Cu2BeSiTeSe3 in P1, No. 1; DFT (PBEsol); direction-averaged hole mass mh (harmonic mean) 0.256 m_e
Co3Ni4Pd in C2/m; DFT (r2SCAN); stiffness coefficient c44 151 GPa; stiffness coefficient c55 92.5 GPa; stiffness coefficient c66 118 GPa; stiffness coefficient c15 -37.3 GPa; stiffness coefficient c25 -24.7 GPa; stiffness coefficient c35 41.1 GPa
(SiO2)0.722(ZnO)0.247(Al2O3)0.031 glass; r2SCAN+rVV10 (remark: a learned potential made the glass); electronic contribution to the dielectric constant 2.37; ε(0) 5.45
intermetallic SrMgAu11 in C2/m, No. 12; DFT (r2SCAN); N_4d(EF) of Sr in states/(eV·Sr atom) 0.28; N_5d(EF) of Au in states/(eV·Au atom) 0.064
2H-TaS2, tin on the sulfur site, 6.25% Sn; r2SCAN+D3(BJ); unit cell dimension a 3.303 Å; unit-cell edge length c 11.96 Å; average nearest-neighbor distance at the 3-coordinate dopant site 2.662 Å; relative change in mean atomic volume -2.104 %
intermetallic Ni3Cu2Ga8 in Cmmm, No. 65; DFT (r2SCAN); avg. Bader vol. (Ni) 13.1 Å³; avg. Bader vol. (Cu) 14.0 Å³; avg. Bader vol. (Ga) 14.9 Å³
Sc2Ge in P4/nmm, on the lattice of Ti2Ge; HSE12s; near-Fermi-level density of states (DOS, window half-width ≈ 0.2 eV) 0.326 states/eV per atom
intermetallic Y2Zn2InAl in Cm, No. 8; DFT (r2SCAN); ΔEf -0.53 eV atom⁻¹
CaSn2O3 (calcium tin oxide) in Pnma, No. 62; rVV10; CBM effective mass 0.59 m_e
intermetallic Li7Ba2 in R-3m, No. 166; DFT (r2SCAN); absorption cross section per unit volume of a small sphere in water from 400 to 700 nm 85 μm²/μm³; absorption cross section per unit volume of a small sphere in water from 700 to 1350 nm 4.8 μm²/μm³
intermetallic HfFe in Pm-3m, No. 221; DFT (r2SCAN); maximum local moment m_max 0.85 μ_B; μ0M 0.00 T; abs(P(EF)) 0.00 %; min(E_non-FM) − EFM -10 meV per magnetic atom
TiSiO4 in Cmmm, No. 65, at 10 GPa; DFT (r2SCAN); lowest zone-center optical phonon frequency (negative if imaginary) 148.9 1/cm; direction-averaged lattice contribution to the thermal conductivity at 300 K 37.28 W/m-K; average lattice thermal conductivity of the isotopically pure crystal at 300 K 37.70 W/m-K
FeB-type LaSi in Pnma, No. 62; the RPA on the volume (on r2SCAN's orbitals); equilibrium volume V0 within the random phase approximation (RPA) 25.41 Å^3/atom [lab value: volume = 25.16 Å³/atom (diffraction)]
intermetallic SrTiNbIr2 in I-4m2, No. 119; DFT (r2SCAN); K0 137 GPa
Sr2Zn2As3 (strontium zinc arsenide) in C2/m, No. 12, at 300 K; DFT (r2SCAN); single-grain lattice thermal conductivity κl (a axis, 100 nm grain) 1.4 W/m-K; intragrain lattice thermal conductivity along b for a grain size of 100 nm 2.2 W/m-K; lattice thermal conductivity along the c axis within a single 100 nm grain 1.5 W/m-K
intermetallic Zr3MoRh2 in P-3m1, No. 164; DFT (r2SCAN); principal component of the electric field gradient at the molybdenum site 0.27 ×10²¹ V/m²; EFG asymmetry parameter η at the Mo site 0.00; modulus of the molybdenum nuclear quadrupole coupling e²Qq/h 0.144 MHz; highest NQR transition frequency for Mo 0.043 MHz
Ga40O60 glass (at.%), oxygen interstitial, mean over sites; hybrid DFT (HSE06) (remark: this method failed its lab check; a learned potential made the glass); transition level (0/2-) above Ev 2.27 eV; transition level (0/2-) below Ec 1.48 eV; transition level (+/2-) above Ev 2.02 eV; transition level (+/2-) below Ec 1.73 eV
C18H34N4O10U in P-1, No. 2; r2SCAN+rVV10; energy spacing of the two uppermost valence bands 0.02 eV
barium monoferrite (Fe2BaS4) in I4/m, No. 87; DFT (r2SCAN); stiffness coefficient c11 52.7 GPa; stiffness coefficient c12 27.1 GPa; stiffness coefficient c13 8.9 GPa; stiffness coefficient c33 80.8 GPa; stiffness coefficient c44 13.5 GPa; stiffness coefficient c66 21.9 GPa
CdLi2GeS4 in Pmn21, No. 31; DFT (r2SCAN); avg. Bader charge (Li) 0.89 e; avg. Bader charge (Cd) 0.95 e; avg. Bader charge (Ge) 1.48 e; avg. Bader charge (S) -1.05 e
Fe3Co4Al in P4/mmm; DFT (r2SCAN); u_rms of Fe along c at 298 K 0.057 Å; √⟨u_⊥c²⟩ of Fe at 298 K 0.057 Å; u_rms of Co along c at 298 K 0.057 Å; √⟨u_⊥c²⟩ of Co at 298 K 0.058 Å; u_rms of Al along c at 298 K 0.062 Å; √⟨u_⊥c²⟩ of Al at 298 K 0.064 Å
NiV2O6 (nickel vanadium oxide) in C2/c, No. 15; r2SCAN+U (remark: the magnetic order is undecided); net magnetic moment μ 0.22 μB per atom
intermetallic ScPd3Cu2 in Cmmm, No. 65; DFT (r2SCAN); avg. Bader vol. (Sc) 9.7 Å³; avg. Bader vol. (Pd) 17.8 Å³; avg. Bader vol. (Cu) 12.0 Å³
GaCdSbS in R3m, No. 160, cadmium vacancy, in the growth that favours it most; r2SCAN+rVV10 with HSE06 band edges; ΔEf(q = 0) with the Fermi energy at the VBM 2.00 eV; ΔEf(q = -1) with the Fermi energy at the VBM 2.03 eV; ΔEf(q = -2) with the Fermi energy at the VBM 2.15 eV
TbAl2Si2 (terbium aluminum silicide) in P-3m1, No. 164; DFT (r2SCAN); ε2 at 0.5 eV excluding the intraband (Drude) term 7.5; ε2 at 0.75 eV excluding the intraband (Drude) term 12; ε2 at 1 eV excluding the intraband (Drude) term 19; ε2 at 1.25 eV excluding the intraband (Drude) term 19; ε2 at 1.5 eV excluding the intraband (Drude) term 16; ε2 at 2 eV excluding the intraband (Drude) term 15
SrZr0.5Hf0.5O3/SrSnO3 heterojunction, (001) orientation, at the in-plane lattice constant of SrSnO3; a dielectric-dependent hybrid+SOC; ΔEv (SrZr0.5Hf0.5O3 relative to SrSnO3) 0.105 eV; calculated bandgap of SrZr0.5Hf0.5O3 6.139 eV; calculated bandgap of SrSnO3 4.281 eV
Cu2MgTiS4 in I-42m, Al on Ti's site, in the growth that favours it most; r2SCAN with HSE06 band edges; formation energy (EF = Eg/2) -0.20 eV
Rb2TlAlF6 in Fm-3m; r2SCAN shifted to the HSE06 gap; long-wavelength index of refraction 1.55; ε∞ 2.39; optical constant n at 589 nm 1.56; V-number 48; threshold energy for direct absorption of 1 per micrometer 6.64 eV; calculated excess of the optical onset over the energy gap 0.16 eV
V3CSe3 in P21/m; DFT (r2SCAN); net magnetic moment μ 0.00 μB per atom
Pu2VCl8 (plutonium vanadium chloride) in C2/m, No. 12; r2SCAN+U+rVV10; closest V–Cl contact distance 2.49 Å; closest Pu–Cl contact distance 2.70 Å
AsS2 in P21, No. 4; DFT (r2SCAN); Kurtz–Perry effective second-harmonic generation coefficient dKP 15.5 pm/V; max. d_SHG (all polarizations parallel) 35.8 pm/V; Miller δ 0.059 pm/V
Fm-3m Al(100) on Cmcm AgCuS(010); r2SCAN+rVV10 with HSE06 band edges (remark: this method failed a lab check: a barrier's change between two metals on one substrate); φBn 0.237 eV; φBp 0.892 eV